DFT results

At the r2SCAN meta-GGA level, CdMgS2 (space group Pna2_1, orthorhombic) shows a pressure coefficient of the band gap dE_g/dP of 63.8 meV/GPa, a computed band gap volume deformation potential of -3.83 eV, a computed V(∂Eg^dir/∂V) of -3.83 eV and a bulk modulus B of 60.0 GPa.

According to r2SCAN meta-GGA, Ag2YF6 (space group Immm, orthorhombic) has a MFA critical temperature Tc of 151 K and an asymptotic Curie temperature of 151 K.

According to DFT (PBEsol), TaTi2 (space group Cmmm) has a lowest optical phonon frequency at Γ (imaginary shown as negative) of -88.38 1/cm.

According to r²SCAN+rVV10, ZrGaBa2Te5 (space group Cmc2_1, orthorhombic) has a cell volume per atom of 34.2 Å³/atom.

According to PBEsol+DMFT at 600 K, Nb4CrBa2O9 (space group Pmmm, orthorhombic) (double counting: following, bands: pbesol, kelvin: 600) has a percentage of magnetic-ion-derived states at the poorer edge of the DMFT gap Eg, reported as 0 if Eg is zero or set by a wide band of 0.00 %.

At the r2SCAN meta-GGA level, Ga4Co3Ti (space group P4/mmm, tetragonal) (with the lattice vectors of MnCo3Ga4) (remark: doubtful: a control may not isolate what it is meant to, or may not be quite as described) shows a lowest optical phonon frequency at Γ (imaginary shown as negative) of 98.59 1/cm.

According to r2SCAN meta-GGA, BeAg2SiSe4 (space group I-4, tetragonal) has a cell volume per atom of 22.3 Å³/atom.

According to r²SCAN+rVV10 with HSE06 band edges, P21 HfZrO4(001) [ferroelectric hafnia (100)] on Fm-3m TbN(100) (remark: 4f levels left out) has a valence band discontinuity ΔEv (positive if higher in HfZrO4) of -2.62 eV and a conduction band discontinuity ΔEc (positive if higher in HfZrO4) of 2.37 eV.

At the r²SCAN+rVV10 with HSE06 band edges level, R-3m Al4C3(0001) on P-3m1 MgAl2C2(0001) shows a valence band discontinuity ΔEv (positive if higher in Al4C3) of -0.819 eV and a conduction band discontinuity ΔEc (positive if higher in Al4C3) of -1.20 eV.

At the r2SCAN meta-GGA level, CaNi4Sn2 (space group I4/mcm) shows a heat of formation of -0.32 eV per atom.

At the HSE06 hybrid DFT level, TiCoY2O6 (space group P2_1/c, monoclinic) shows a computed band-gap energy of 3.82 eV.

At the r²SCAN+rVV10 level, InSiPS2 (space group P2) shows a heat of formation of -0.57 eV per atom.

At the r²SCAN+rVV10 level, ZrAuKTe3 (space group P2_1/m, monoclinic) shows a computed minimum direct band gap of 0.21 eV and a bandgap calculated with spin–orbit coupling (SOC) of 0.00 eV.

At the r²SCAN+U+rVV10 level, Ti2Ga2Mg2O9 (space group P-3c1, trigonal) (NSP calculation) shows a computed band-gap energy of 3.32 eV.

According to r2SCAN meta-GGA, Al2ZnGeN4 (space group I-42m, tetragonal) has a NLO coefficient d_powder of 1.95 pm/V, a maximum second-order NLO coefficient d for co-polarized fundamental and SH waves of 2.66 pm/V and a Miller's ratio of 0.034 pm/V.

According to r2SCAN meta-GGA, lithium metaborate(001) (space group P2_1, monoclinic) has a valence band maximum below the vacuum level of 6.59 eV.

According to HSE06 hybrid DFT, Ga4As3P (space group P-43m, cubic) has a computed minimum direct band gap of 1.67 eV and a bandgap calculated with spin–orbit coupling (SOC) of 1.58 eV. In experiments on Ga4As3P (alloy, F-43m), the band gap is 1.72 eV (film, photoluminescence).

According to r2SCAN meta-GGA, Nb4Gd3O3 (space group C2/m, monoclinic) has a cell volume per atom of 18.1 Å³/atom.

At the r²SCAN+rVV10 level, C8H4IO3Re (space group P212121) shows a computed band-gap energy of 3.88 eV.

At the r²SCAN+rVV10 level, C10H13Cl3CoN4 (space group Cc) shows a principal EFG component Vzz at the Co site of -4.34 ×10²¹ V/m², a cobalt electric field gradient (EFG) asymmetry parameter of 0.50, a Co quadrupolar coupling constant CQ (absolute value) of 44.0 MHz and a highest Co NQR frequency of 9.19 MHz.

At the r2SCAN meta-GGA level, Sr3SeO6 (space group P21/c) (remark: without LO-TO splitting) shows a maximum zone-center phonon frequency (no LO-TO splitting) of 715 1/cm.

According to r²SCAN shifted to the HSE06 gap, PaMnPbO6 (space group C2, monoclinic) has a n(589 nm) at 30° from the a axis of 2.20, a refractive index (589 nm, 32° from c) of 2.25 and a refractive index at 589 nm for light polarized along b of 2.35.

At the DFT (PBEsol) level, W5Ge3 (space group I4/mcm, tetragonal) shows a theoretical density of 15.57 g/cm3, an E_hull (compound itself excluded from the hull) of 314 meV per atom and a DOS(EF) of 0.78 per eV per atom.

At the r2SCAN meta-GGA level, MoW2Ta (space group Immm, orthorhombic) (at a pressure of 4 GPa) shows a cell volume per atom of 16.0 Å³/atom.